Calculated properties

HSEsol gives SrRaI$_{4}$ (space group Pmn2$_{1}$) a formation energy of -1.92 eV per atom. DFT-r2SCAN predicts that HgBaOTe (space group Cmc2$_{1}$) has a computed Kane energy of the transition across the least direct gap of 3.27 eV and a computed height of the onset of absorption above the band gap of 0.10 eV. DFT-r2SCAN predicts that Zr3Sn (space group Pm-3m) has a density of 7.31 g/cm³, an energy above competing phases of 30 meV/atom, a cohesive energy of 5.48 eV/atom and a states at Fermi level of 0.98 per eV per atom. r2SCAN+rVV10 predicts that CuLi$_{2}$Sb (space group F$\bar{4}$3m) has a density of 5.36 g/cm³, an energy above competing phases of 32 meV/atom and a cohesive energy of 3.01 eV/atom. HSE06+D3 predicts that molybdenum diselenide (space group P6$_{3}$/mmc) has a computed least direct gap of 2.01 eV and a density of 7.47 g/cm³. Experiment gives it a smallest direct gap of 1.47 eV (single crystal, optical absorption) and a density of 6.9 g/cm³ (2H). DFT-r2SCAN predicts that florenskyite (FeTiP) has a density of 6.12 g/cm³ and a cohesive energy of 5.22 eV/atom. DFT-r2SCAN gives BeZrB (space group P6$_{3}$/mmc) a formation energy of -0.64 eV per atom. mBJ gives α-quartz germanium dioxide (+1.2% (0001) biaxial strain) a computed band gap of 5.84 eV. In the lab, unstrained GeO2 (hexagonal, quartz type, P3121) shows a band gap of 6.6 eV. DFT-r2SCAN gives Pb$_{2}$Si$_{5}$O$_{12}$ (space group I$\bar{4}$) a volume of 16.0 Å³ per atom. PBE+D3(BJ) gives B2 AgMg (+1.5% (001) biaxial strain) (remark: doubtful: the k-mesh, or the interpolation on it, may be too coarse; without LO-TO splitting) a highest zone-center phonon of 216 cm⁻¹. PBEsol, Reuss's bound at 300 K predicts that Bi$_{5}$TiLa$_{3}$ (space group P6$_{3}$/mcm) has a Reuss bulk modulus at 300 K by PBEsol of 57.5 GPa. MS2 predicts that vacancy-ordered double perovskite cesium hexabromostannate (remark: doubtful: it includes the strain energy of another functional's geometry) has a formation energy of -1.44 eV per atom. DFT-HSE06 gives potassium tantalate (space group Pm$\bar{3}$m) a computed least direct gap of 4.24 eV, a density of 7.03 g/cm³ and an energy above competing phases of -65 meV/atom. Experimentally, it has a smallest direct gap of 4.35 eV (single crystal, spectroscopic ellipsometry) and a density of 7.022 g/cm³ (cubic perovskite, calculated from crystal structure). DFT-r2SCAN predicts that CuCs$_{2}$O$_{2}$ (space group P4$_{2}$/mbc) has a formation energy of -1.01 eV per atom. DFT-r2SCAN gives Al$_{3}$CuNi$_{2}$Zr$_{3}$ (space group P$\bar{6}$2m) a density of 6.14 g/cm³, a cohesive energy of 5.15 eV/atom and a states at Fermi level of 0.462 per eV per atom. r2SCAN+rVV10 predicts that AlKS$_{2}$ (space group P2$_{1}$2$_{1}$2$_{1}$) has a volume of 24.4 Å³ per atom. DFT-PBEsol gives TlLi$_{2}$ (space group Cmcm) a resistivity at 300 K of a square wire 8 nm wide of 24.4 μΩ cm. PET-MAD-S 1.6 (machine-learned potential) predicts that Cu3Au-type Ir$_{3}$Zr has a lowest optical phonon at the zone centre (negative if imaginary) of 129.8 cm⁻¹. DFT-r2SCAN predicts that cobalt chromite spinel has a density of 5.24 g/cm³, an energy above competing phases of -42 meV/atom and a cohesive energy of 5.42 eV/atom. In experiments on it, the density is 5.14 g/cm³ (cubic). LAK predicts that L12 scandium trialuminide (space group Pm$\bar{3}$m) has a volume of 17.2 Å³ per atom. PET-OMat-S+D3(BJ) (machine-learned potential) gives a 2D sheet of gallium telluride (bilayer, one layer rotated by 180°, Te at the hollow site) a binding energy of the two layers of 0.295 J/m². vdW-DF3-opt2 predicts that LiNaO (space group P2$_{1}$3) has a volume of 11.5 Å³ per atom. DFT-r2SCAN predicts that GaMgNa$_{2}$F$_{7}$ weberite has a density of 3.40 g/cm³, an energy above competing phases of -3 meV/atom and a cohesive energy of 4.40 eV/atom. DFT-r2SCAN gives Na5NiO2S (space group P4/mmm) a formation energy of -1.24 eV per atom. DFT-PBEsol gives rock-salt cadmium oxide (at a pressure of 2 GPa) a longitudinal speed of sound in a polycrystal of 5.201 km/s, a transverse speed of sound in a polycrystal of 2.482 km/s and an elastic Debye temperature of 354.6 K. Measurements on CdO (Fm-3m) at ambient pressure find a Debye temperature of 450 K. DFT-PBEsol predicts that zinc telluride (space group F$\bar{4}$3m) (at a pressure of 1 GPa) (remark: without LO-TO splitting) has a highest zone-center phonon of 189 cm⁻¹. As measured, ZnTe (F-43m) at ambient pressure has a highest zone-centre phonon of 176.8 cm⁻¹ (inelastic neutron scattering at room temperature). DFT-PBE predicts that chalcopyrite AgGaS2 (space group I-42d) has a computed widest gap near the Fermi level of 0.917 eV and a computed gap between filled and empty levels of 0.917 eV. As measured, it has a band gap of 2.65 eV. VASP (PBEsol with hybrid band edges) gives SnS, doped with 10^19.1 cm⁻³ Ag, grown at 300 °C with anion share 1 a log10 of the holes per cm³ of 19.10, an acceptor level of 0.00140 eV, a log10 of the compensating charge per cm³ of 14.69 and a supersaturation of 0.165 eV. r2SCAN+U predicts that Fe(OH)2F (space group Cc) has a largest atomic moment of 4.00 μB, a magnetisation of 0.00 T and a lead of parallel spins over the best other order of -158 meV per magnetic atom. DFT-r2SCAN predicts that CrTiS2 (space group P63/mmc) has a shear modulus of 70 GPa and a Young's modulus of 172 GPa. DFT-r2SCAN gives AcNi4Ge (space group P-6m2) a volume of 15.4 Å³ per atom. r2SCAN+U gives NiGeF$_{6}$ (space group R$\bar{3}$) a largest atomic moment of 1.77 μB, a magnetisation of 0.00 T and a lead of parallel spins over the best other order of -1 meV per magnetic atom.